[DFT (r2SCAN)] HfFe₄B₂ [P4₂/mnm, #136]: volume = 11 Å^3/atom
[MACE-MPA-0 (machine-learned potential)] In₃GaP₂Bi₂ [Amm2, #38]: volume = 31 Å^3/atom
[r²SCAN+D3(BJ)-ATM] Hg₄SeTe₃ [I4̄2m, #121]: volume = 33 Å^3/atom
[SevenNet-l3i5 (machine-learned potential)] Rh3PtCu3 [R3m]: volume = 14 Å^3/atom
[HSE06+D3] Tl₂BaTe₂ [R3̄m, #166]: volume = 37 Å^3/atom
[r²SCAN+U] Na2Ni7O14 [P-1]: volume = 12 Å^3/atom
[DFT (r2SCAN)] Cu₂RuO₃ [C2/m, #12]: volume = 11 Å^3/atom
[SCAN] Na₂Rh [Fm3̄m, #225]: volume = 27 Å^3/atom
[DFT (r2SCAN)] InAsTe₃ [P2₁/c, #14]: volume = 36 Å^3/atom
[DFT (r2SCAN)] Ag₂Au₃ [I4/mmm, #139]: volume = 17 Å^3/atom
[DFT (r2SCAN)] V3Mn5 [Cmmm]: volume = 14 Å^3/atom
[PET-OMat-S (machine-learned potential)] InAl3Sb4 [P3m1], +2% biaxial strain in the (11-20) plane: volume = 33 Å^3/atom
[r²SCAN+rVV10] Sb(N₃)₃ [P1̄, #2]: volume = 14 Å^3/atom
[hybrid DFT (HSE06)] Cd₂SeS [P4̄m2, #115]: volume = 27 Å^3/atom
[DFT (r2SCAN)] Pt₂GaGe [Pmmn, #59]: volume = 17 Å^3/atom
[DFT (r2SCAN)] Mg₂GeSiN₄ [Pc, #7]: volume = 11 Å^3/atom
[PBEsol+D3(BJ)] Rb4ClBr3 [Pm-3m], +1.2% uniaxial strain along [110]: volume = 37 Å^3/atom
[MACE-MPA-0 (machine-learned potential)] GaAsS4 [I-4], at 1.5 GPa: volume = 24 Å^3/atom
[DFT (r2SCAN)] CaO [Pm-3m]: volume = 12 Å^3/atom [expt.: CaO (Fm-3m): volume 13.97 Å³/atom (293 K, diffraction)]
[r²SCAN+U] Cs3Pb2CuF9 [C2/m]: volume = 20 Å^3/atom
[PET-OMat-S+D3(BJ) (machine-learned potential)] Mo2VReS8 [Imm2], -1.2% biaxial strain in the (010) plane: volume = 17 Å^3/atom
[DFT-PBEsol] Hf₃V₂N₆ [R3̄m, #166]: volume = 11 Å^3/atom
[r²SCAN+rVV10] ZrMoSe₂Te₂ [P3̄m1, #164]: volume = 25 Å^3/atom
[DFT (r2SCAN)] Ti₆CoBi₂ [P6̄2m, #189]: volume = 18 Å^3/atom
[DFT (r2SCAN)] Sr₂Cu₆Al₃ [R3̄c, #167]: volume = 18 Å^3/atom
[r²SCANh] Cu₂Mn₃Te₄ [I4̄2m, #121]: volume = 27 Å^3/atom
[DFT (r2SCAN)] FeCu₂Al₃ [Cmmm, #65]: volume = 13 Å^3/atom
[r²SCAN+rVV10] C₇H₁₃NO₂ [P1̄, #2]: volume = 7 Å^3/atom [expt.: volume 8.07 Å³/atom (293 K, diffraction)]
[DFT (r2SCAN)] Pd₈AuAl₂ [C2/m, #12]: volume = 15 Å^3/atom
[DFT (r2SCAN)] MgCd₂ZnSe₄ [Amm2, #38]: volume = 27 Å^3/atom
[DFT (r2SCAN)] NbNi5 [F-43m], at 3 GPa: volume = 11 Å^3/atom
[hybrid DFT (HSE06)] Ba₃As₂O₈ [R3̄m, #166]: volume = 16 Å^3/atom [expt.: volume 15.63 Å³/atom (diffraction)]